Q: What does DFT (PBEsol) give for CeRu2As2 [I4/mmm, #139] ((001) biaxial strain, ε = +2%)?
A: The average volume per atom is 17.9 A^3/atom.

Task: estimate the r2SCAN meta-GGA result for Fe6GaTl [P4/mmm, #123] ((001) biaxial strain, ε = +0.75%).
Answer: average volume per atom 13.3 A^3/atom

Task: estimate the r2SCAN meta-GGA result for Sc2TaPt9 [P4/mmm, #123].
Answer: average volume per atom 15.7 A^3/atom

Q: What does SCAN give for Ba2AuAs [Fm-3m]?
A: The average volume per atom is 31.6 A^3/atom.

Q: What does r2SCAN meta-GGA give for SrO [P63/mmc, #194]?
A: The average volume per atom is 17.2 A^3/atom.
In experiments on SrO (Fm-3m), the volume is 17.01 Å³/atom (diffraction).

Q: What does r²SCAN+rVV10 give for C16H16S2 [P21/c, #14]?
A: The average volume per atom is 9.8 A^3/atom.

Q: What does r2SCAN meta-GGA give for Nb2V3W2 [C2/m, #12]?
A: The average volume per atom is 15.4 A^3/atom.

Task: estimate the r2SCAN meta-GGA result for LaCu2Ag [Cmcm, #63].
Answer: average volume per atom 20.2 A^3/atom

Q: What does r2SCAN meta-GGA give for HfNb5Mo6 [Immm, #71]?
A: The average volume per atom is 16.9 A^3/atom.

Q: What does OFR2 give for TaPd [P4/mmm, #123]?
A: The average volume per atom is 15.8 A^3/atom.

Q: What does DFT-LDA give for AgHg2InS4 [I-42m, #121]?
A: The average volume per atom is 24.0 A^3/atom.

Q: What does HSE06 hybrid DFT give for Ag2AlBS4 [I-4, #82]?
A: The average volume per atom is 18.7 A^3/atom.

Q: What does r2SCAN meta-GGA give for Ni5FeTe4 [Pc, #7]?
A: The average volume per atom is 18.6 A^3/atom.

Q: What does r2SCAN meta-GGA give for DyNi2Ga [Pmma]?
A: The average volume per atom is 15.9 A^3/atom.

Task: estimate the r²SCAN+U result for CrWF6 [R-3, #148].
Answer: average volume per atom 12.9 A^3/atom

Q: What does r2SCAN meta-GGA give for W2Al5 [P4/mbm]?
A: The average volume per atom is 16.2 A^3/atom.

Q: What does r²SCAN+U give for Cd2Fe3RhO8 [R-3m, #166]?
A: The average volume per atom is 11.9 A^3/atom.

Q: What does r2SCAN meta-GGA give for Ti5MnAl2 [I4/mmm, #139]?
A: The average volume per atom is 15.8 A^3/atom.

Q: What does DFT (PBEsol) give for NiAu5Ga2Bi2 [P3m1, #156]?
A: The average volume per atom is 20.5 A^3/atom.

Q: What does DFT (PBEsol) give for AuZn2Ag [P4/mmm, #123]?
A: The average volume per atom is 15.3 A^3/atom.
In experiments on AuZn2Ag (Fm-3m), the volume is 15.60 Å³/atom (diffraction).

Task: estimate the r2SCAN meta-GGA result for Ag4TeS [C2/c].
Answer: average volume per atom 22.6 A^3/atom

Q: What does Stillinger-Weber (force field) give for ordered Cd0.25Hg0.75Se [Cm, #8]?
A: The average volume per atom is 28.0 A^3/atom.

Task: estimate the AM05 result for CaLa2Ir [R3m].
Answer: average volume per atom 36.0 A^3/atom

Q: What does r2SCAN meta-GGA give for BaRh3Si6 [Cmcm, #63]?
A: The average volume per atom is 17.5 A^3/atom.

Task: estimate the r2SCAN meta-GGA result for GeIrTe [P21/c, #14].
Answer: average volume per atom 20.3 A^3/atom

Task: estimate the MACE-MPA-0 (machine-learned potential) result for ScCoFeGe2 [I-4m2].
Answer: average volume per atom 14.9 A^3/atom

Q: What does r2SCAN meta-GGA give for Y5AgAl4 [P4/mmm, #123]?
A: The average volume per atom is 23.5 A^3/atom.

Q: What does r²SCAN+rVV10 give for C14H20CuN10O8 [P-1, #2]?
A: The average volume per atom is 9.1 A^3/atom.

Task: estimate the r2SCAN meta-GGA result for CaAg2Au9 [R-3m].
Answer: average volume per atom 19.8 A^3/atom

Task: estimate the r²SCAN+D4 result for Ga2STe2 [Imm2, #44] (under 6 GPa).
Answer: average volume per atom 24.7 A^3/atom

Task: estimate the r²SCAN+U result for V4Mo2O13 [P1, #1].
Answer: average volume per atom 12.4 A^3/atom

Task: estimate the HSE06 hybrid DFT result for AgZnPO4 [I-4, #82] ((001) biaxial strain, ε = -0.8%).
Answer: average volume per atom 14.4 A^3/atom
In the lab, unstrained AgZnPO4 (P21/c) shows a volume of 14.08 Å³/atom (296 K, diffraction).